Compound, Space group, Case, expt., Method, Remark, Result
PtNi₅, P4/mmm, "(110) slab, film 3.6 angstroms in thickness", -, GGA-PBEsol, -, work function 5.3 eV
KLi₂Zr₃Rh₂Pt₂Bi₃Te₂, P4̄m2, -, -, r²SCAN+rVV10, -, density 8.62 g/cm³; energy above competing phases 141 meV/atom; cohesive energy 4.74 eV/atom
Mo₂N₃, Cm, "neutral carbon in an interstitial position, N-rich environment, 30 atoms per supercell", -, r²SCAN+D3(BJ)-ATM, doubtful: it includes the strain energy of another functional's geometry, defect formation energy 3.1 eV
Ti₅S₄, I4/m, -, -, r2SCAN meta-GGA, -, volume 16 Å³ per atom
half-Heusler HfCoAs, -, (110) slab, -, r2SCAN meta-GGA, -, adsorption energy of whole N2 in r2SCAN -1.53 eV
Ba₂Fe₃O₈, P1̄, -, -, r²SCAN+U, -, "electrons per atom (filled shells, Ba 5p) 5.9; band centre from the valence band top (filled shells, Ba 5p) -10.60 eV; electrons per atom (filled shells, Fe 3d) 5.7; band centre from the valence band top (filled shells, Fe 3d) -5.24 eV; electrons per atom (filled shells, O 2p) 5.1; band centre from the valence band top (filled shells, O 2p) -2.42 eV"
TiNi₂Sn, Fm3̄m, -, "formation enthalpy = -187 kJ/mol (298 K, direct reaction calorimetry)", PET-OMat-S (machine-learned potential), -, energy of formation -0.4 eV per atom
In₇NP₆, R3m, -, -, GGA-PBEsol, -, volume 24 Å³ per atom
monolayer BiOI on RuO2(110), -, -, -, r²SCAN+rVV10 with HSE06 band edges, "this method failed a lab check: a barrier's change between two contacts, against spectra", hole barrier 1.766 eV
Ca₃CoC₄, C2/m, -, -, r2SCAN meta-GGA, -, mean Bader basin volume (Ca) 13.4 Å³; mean Bader basin volume (Co) 18.4 Å³; mean Bader basin volume (C) 16.0 Å³
Ba₃Fe₂AlO₉, P3̄m1, -, -, r²SCAN+U, -, plasma frequency 2.02 eV; rms Fermi velocity 2.21 ×10⁵ m/s; resistivity times mean free path 29.4 ×10⁻¹⁶ Ω m²; lowest plasma frequency 1.85 eV; highest plasma frequency 2.10 eV; resistivity times mean free path along best axis 27.0 ×10⁻¹⁶ Ω m²
ordered Hf₀.₅Zr₀.₅O₂, Pc, "scandium dopant on a hafnium site neighboring a lanthanum dopant on a hafnium site, chemically ordered alloy", -, r2SCAN meta-GGA, the host may rearrange around La_Hf–Sc_Hf(+2); the host may rearrange around La_Hf–Sc_Hf(+1), transition level above valence band (+2/+1) -0.16 eV
tetragonal perovskite SrSnO₃, -, interstitial oxygen, -, r²SCAN with HSE06 band edges, further charges may be stable, unpaired electrons (charge +1) 1; unpaired electrons (charge 0) 0.00; unpaired electrons (charge -2) 0.00
ordered Mg₀.₂Cd₀.₄Zn₀.₄Se, R3m, -, -, vdW-DF2, -, calculated smallest direct gap 0.757 eV
TiNi₇, P6̄m2, -, -, r2SCAN meta-GGA, -, field gradient Vzz (Ti) -0.74 ×10²¹ V/m²; field gradient's asymmetry (Ti) 0.00; quadrupole coupling size (Ti) 4.43 MHz; highest NQR line (Ti) 0.949 MHz
Dy₃GaTe₂, C2/m, -, -, HSE06 hybrid DFT, 4f levels left out, calculated band gap 0.0 eV